According to DFT-HSE06, TbAgPd₆O₈ [Pm3̄] has a lattice thermal conductivity along the most conductive direction at 300 K from the Boltzmann transport equation with HSE06 of 13.31 W m⁻¹ K⁻¹ and an increase in lattice thermal conductivity on isotopic purification at 300 K (HSE06) of 4.1 %.
According to DFT-HSE06, Sc2ZrO5 [Cmc21] has a lattice thermal conductivity along the most conductive direction at 300 K from the Boltzmann transport equation with HSE06 of 14.58 W m⁻¹ K⁻¹ and an increase in lattice thermal conductivity on isotopic purification at 300 K (HSE06) of 0.51 %.
At the DFT-HSE06 level, wurtzite magnesium selenide (temperature: 300) shows a lattice thermal conductivity along the most conductive direction at 300 K from the Boltzmann transport equation with HSE06 of 26.36 W m⁻¹ K⁻¹, an average lattice thermal conductivity without isotope scattering at 300 K from the Boltzmann transport equation using HSE06 of 25.82 W m⁻¹ K⁻¹, a four-phonon scattering fraction for heat-carrying phonons at 300 K (BTE, HSE06) of 18.0 %, a cutoff MFP giving half of the total lattice thermal conductivity at 300 K by the BTE with the HSE06 hybrid functional of 85.3 nm, a HSE06 lattice thermal conductivity in the a direction at 300 K from the phonon BTE of 22.23 W m⁻¹ K⁻¹ and a lattice thermal conductivity along the b axis at 300 K from the Boltzmann transport equation with HSE06 of 22.23 W m⁻¹ K⁻¹.
In experiments on YNiSb (F-43m), the thermal conductivity is 2.3 W/(m K) (300 K, lattice part). At the DFT-HSE06 level, half-Heusler YNiSb (temperature: 300) shows a lattice thermal conductivity along the most conductive direction at 300 K from the Boltzmann transport equation with HSE06 of 10.01 W m⁻¹ K⁻¹, an average lattice thermal conductivity without isotope scattering at 300 K from the Boltzmann transport equation using HSE06 of 10.36 W m⁻¹ K⁻¹, a four-phonon scattering fraction for heat-carrying phonons at 300 K (BTE, HSE06) of 11.7 %, a cutoff MFP giving half of the total lattice thermal conductivity at 300 K by the BTE with the HSE06 hybrid functional of 25.3 nm, a HSE06 lattice thermal conductivity in the a direction at 300 K from the phonon BTE of 10.01 W m⁻¹ K⁻¹ and a lattice thermal conductivity along the b axis at 300 K from the Boltzmann transport equation with HSE06 of 10.01 W m⁻¹ K⁻¹.
According to DFT-HSE06, La₂BiV₃O₁₂ [C2/c] (temperature: 300) has a lattice thermal conductivity along the most conductive direction at 300 K from the Boltzmann transport equation with HSE06 of 1.88 W m⁻¹ K⁻¹, an average lattice thermal conductivity without isotope scattering at 300 K from the Boltzmann transport equation using HSE06 of 1.50 W m⁻¹ K⁻¹, a four-phonon scattering fraction for heat-carrying phonons at 300 K (BTE, HSE06) of 14.0 %, a cutoff MFP giving half of the total lattice thermal conductivity at 300 K by the BTE with the HSE06 hybrid functional of 3.2 nm, a HSE06 lattice thermal conductivity in the a direction at 300 K from the phonon BTE of 1.86 W m⁻¹ K⁻¹ and a lattice thermal conductivity along the b axis at 300 K from the Boltzmann transport equation with HSE06 of 1.23 W m⁻¹ K⁻¹.
According to DFT-HSE06, K₂NaTlZn₆O₈ [P2₁] (temperature: 300) has a lattice thermal conductivity along the most conductive direction at 300 K from the Boltzmann transport equation with HSE06 of 1.38 W m⁻¹ K⁻¹, an average lattice thermal conductivity without isotope scattering at 300 K from the Boltzmann transport equation using HSE06 of 1.08 W m⁻¹ K⁻¹, a four-phonon scattering fraction for heat-carrying phonons at 300 K (BTE, HSE06) of 12.9 %, a cutoff MFP giving half of the total lattice thermal conductivity at 300 K by the BTE with the HSE06 hybrid functional of 6.7 nm, a HSE06 lattice thermal conductivity in the a direction at 300 K from the phonon BTE of 0.86 W m⁻¹ K⁻¹ and a lattice thermal conductivity along the b axis at 300 K from the Boltzmann transport equation with HSE06 of 1.02 W m⁻¹ K⁻¹.
According to DFT-HSE06, Al₂Ge₂O₇ [C2/c] (temperature: 300) has a lattice thermal conductivity along the most conductive direction at 300 K from the Boltzmann transport equation with HSE06 of 13.09 W m⁻¹ K⁻¹, an average lattice thermal conductivity without isotope scattering at 300 K from the Boltzmann transport equation using HSE06 of 12.88 W m⁻¹ K⁻¹, a four-phonon scattering fraction for heat-carrying phonons at 300 K (BTE, HSE06) of 9.6 %, a cutoff MFP giving half of the total lattice thermal conductivity at 300 K by the BTE with the HSE06 hybrid functional of 115.0 nm, a HSE06 lattice thermal conductivity in the a direction at 300 K from the phonon BTE of 12.70 W m⁻¹ K⁻¹ and a lattice thermal conductivity along the b axis at 300 K from the Boltzmann transport equation with HSE06 of 12.90 W m⁻¹ K⁻¹.